Simulation summary

Formula, Space group, Case, Theory, Remark, Computed bandgap energy [eV], observed
Hf2S3Te, "Pm, No. 6", "2D slab, 1-layer slab", rVV10, doubtful: the gap is so narrow that the bands may be crossed or inverted, 0.02, -
AlGa3O6, "P-1, No. 2", -, GW (G₀W₀@r²SCAN), -, 5.54, "Al0.5Ga1.5O3 (alloy, monoclinic beta, C2/m): band gap = 5.15 eV (film, XPS energy loss onset)"
Al3FePd2, "P4/mmm, No. 123", -, r²SCAN, -, 0.00, -
Hf4Cr, I4/m, at 6 GPa, HSE06, -, 0.00, -
olivine-type Mg2S4Si, -, -, DD-r²SCANH, -, 4.83, -
C2CuNa, "P4/mmm, No. 123", uniaxial [100] strain of -1%, r²SCAN+D4, -, 0.97, -
AsF3IRb, "P-1, No. 2", -, HSE06, -, 4.41, -
Pt4Ge3Si, Pm, -, HSE06, -, 0.00, -
Au3Pd, "Pmmn, No. 59", -, r²SCAN, -, 0.00, -
CsGeO6Br, P312, -, HSE06, -, 3.72, -
AsB4BiSb2, "Amm2, No. 38", -, HSE06, -, 1.10, -
CoPd2Se4, "C2/m, No. 12", -, HSE06, -, 0.00, -